Simulation summary

r²SCAN+rVV10 gives KInBr2 (P4/mmm) a magnetic moment per atom of 0.00 μB per atom.
optB88-vdW predicts that orthorhombic osmium(IV) sulfide (OsS₂) (#58) (remark: doubtful: the gap is so narrow that the bands may be crossed or inverted) has a calculated bandgap of 0.12 eV. When OsS2 (Pa-3) is measured, the optical gap is 2.0 eV (300 K, direct).
r²SCAN+rVV10 predicts that monoclinic ordered TlI₁.₅Br₀.₅ (#11) (remark: without LO-TO splitting) has a maximum zone-center phonon frequency (no LO-TO splitting) of 156 1/cm.
rev-vdW-DF2 predicts that hexagonal ordered Mo₀.₅W₀.₅S₂ (#187) has a mass density of 6.295 g cm⁻³, a mean nearest-neighbour (NN) spacing of 2.413 Å, a unit-cell edge length a of 3.170 Å, a c-axis lattice parameter of 12.37 Å and a mean distance between the sulfur site and the 3 closest atoms of 2.413 Å.
HSE06 gives trigonal AlBNP (#156) (under 8 GPa) a calculated bandgap of 1.95 eV.
r2SCAN gives Ta2MoN3 (P-6) a bulk modulus B of 311 GPa.
PBEsol gives spinel zinc gallium oxide (#227) a unit-cell edge length a of 8.352 Å, a mass density of 6.130 g cm⁻³ and a mean nearest-neighbour (NN) spacing of 1.980 Å. Experiment gives it a = 8.333 Å (powder, X-ray diffraction) and a density of 6.17 g/cm³ (spinel, single crystal).
VASP (HSE06 on PBE+U geometries) predicts that the Ca point defect in the Al₁₂Ga₂₄N₃₆ host has an energy level above the valence-band maximum (VBM) of 0.9120 eV, a decimal logarithm of the coefficient of hole capture of -6.21 cm³/s, a DLTS peak temperature Tm of 402 K and an electron radiative capture coefficient of 0.164 10⁻¹³ cm³/s.
HSE06 predicts that rhombohedral MgRa₂TeO₆ (#166) has a calculated smallest valence-to-conduction band separation at the same k-point of 4.50 eV.
VASP (PBE, k-mesh) gives NV⁻ in 3C-SiC with cap Sn+Ge and back C at (−2, −2, +0.5)% strain a photon energy of the ZPL of 0.9761 eV, a radiative decay time of 107 ns and a Stark difference dipole along z of 1.14 D.
r2SCAN predicts that Sc7Cl10 (C2/m) has a D(E) averaged from about 0.4 eV below to about 0.4 eV above EF of 0.475 states/eV per atom.
B3LYP-D3(BJ) saddle energies with OrbMol vibrations in transition-state theory gives BCl₃ at T = 120 °C a common logarithm of the selectivity for the oxide surface of -4.71.
r2SCAN predicts that tetragonal RuSrN₂ (#123) has a magnetic moment per atom of 0.00 μB per atom.
r²SCAN+rVV10 predicts that tetragonal La₂SrGeSe₂ (#107) has a volume of 29.7 Å³ per atom.
PBEsol predicts that hexagonal W₂CSi (#187) has a frequency of the lowest Γ-point optical mode (negative values denote imaginary frequencies) of 145.0 1/cm, a phonon contribution to the basal-plane electrical resistivity at room temperature of 25.42 micro-ohm cm, a phonon-limited electrical resistivity ρc at room temperature of 11.64 micro-ohm cm, a dimensionless electron–phonon coupling λel-ph of 0.310 and an electron mean free path λ (300 K) of 8.769 nm.
PBE gives La3Y3ScPd3 (P63mc) a site magnetic moment (max.) of 0.10 Bohr magnetons, a μ0M of 0.03 T, an unsigned degree of spin polarisation at EF of 4 % and a min(E_non-FM) − EFM of 3 meV per magnetic atom.
r²SCAN+U predicts that monoclinic MoTl₂Br₆ (#12) has a calculated smallest valence-to-conduction band separation at the same k-point of 0.93 eV.
vdW-DF-C09 gives cubic PtHfSi (#216) an electron effective mass m* of 1.02 m_0.
PET-OMat-S (machine-learned potential) predicts that Ba2NH (R-3m) (+1% biaxial strain in the (0001) plane, other dimensions held) has an E_strain of 1.364 meV per atom and an average in-plane stress (tensile positive) of 0.868 GPa.
r²SCAN+rVV10 with independent particles and HSE06's gap predicts that orthorhombic AuK₂As (#63) (gap: HSE06, wavelength: 589, thickness: 500) has a polarization anisotropy of the absorption onset of 0.52 eV, an α at λ = 589 nm of 1.46 per μm, a theoretical maximum solar cell efficiency for a film 500 nm thick of 19.7 % and a high-frequency dielectric constant ε∞ in the independent-particle approximation of 7.17.
PBEsol gives tetragonal GaIn₂P₂As (#119) a frequency of the lowest Γ-point optical mode (negative values denote imaginary frequencies) of 53.67 1/cm, a κl,avg (300 K) of 18.56 W/(m K), a phonon thermal conductivity κph in the plane normal to c at room temperature of 21.49 W/(m K) and an average lattice thermal conductivity of the isotopically pure crystal at room temperature of 18.73 W/(m K).
r²SCAN+D4 gives cubic ordered RbBr₀.₇₅Cl₀.₂₅ (#229) a frequency of the lowest Γ-point optical mode (negative values denote imaginary frequencies) of 30.39 1/cm, an ε∞ (isotropic average) of 2.702, an orientationally averaged refractive index in the long-wavelength limit of 1.644 and a linear birefringence (e-ray index minus o-ray index) of 0.000.
r2SCAN predicts that RbHg (P63/mmc) has a volume of 46.9 Å³ per atom.
r2SCAN predicts that NASICON-type SrZr₄P₆O₂₄ has a mass density of 3.28 g cm⁻³, an energy above the convex hull of competing phases of -16 meV per atom and an atomisation energy per atom of 6.26 eV/atom. In experiments on Sr0.5Zr2(PO4)3 (alloy, R-3), the density is 3.33 g/cm³ (ceramic, X-ray density, XRD Rietveld refinement).
PBEsol predicts that tetragonal Nb₂ZrCN₂ (#139) has a heat of formation of -1.14 eV/atom.
r2SCAN predicts that hexagonal Ti₃CN₂ (#194) has a volume of 9.7 Å³ per atom.
r²SCAN+U predicts that orthorhombic CrAlNiO₄ (#74) has a volume of 9.7 Å³ per atom.
HSE06+D3(BJ) gives wurtzite indium(III) nitride (under 5 GPa) a calculated bandgap of 0.89 eV. Measurements on InN (P63mc) at ambient pressure find a band gap of 0.7 eV (300 K, direct).
r2SCAN gives orthorhombic bismuth cobaltate (BiCoO₃) (#54) a mass density of 7.60 g cm⁻³ and an atomisation energy per atom of 4.30 eV/atom.
r2SCAN predicts that monoclinic Sn₃Se₂S (#11) has a conduction-band density of states effective mass of 0.24 m_0, a lightest principal electron mass of 0.15 m_0, a heaviest principal electron mass of 0.17 m_0, a vertical energy gap from the conduction band edge to the next band up of 0.55 eV, a hole DOS mass of 0.47 m_0 and a lowest hole effective mass in any crystal direction of 0.08 m_0.
PBEsol predicts that CaF2-type nickel disilicide (under 4 GPa) has a frequency of the lowest Γ-point optical mode (negative values denote imaginary frequencies) of 325.2 1/cm, a dimensionless electron–phonon coupling λel-ph of 0.261 and an electron mean free path λ (300 K) of 13.96 nm.
HSE06 gives MoAs2Te2 (P3m1) a volume of 29.0 Å³ per atom.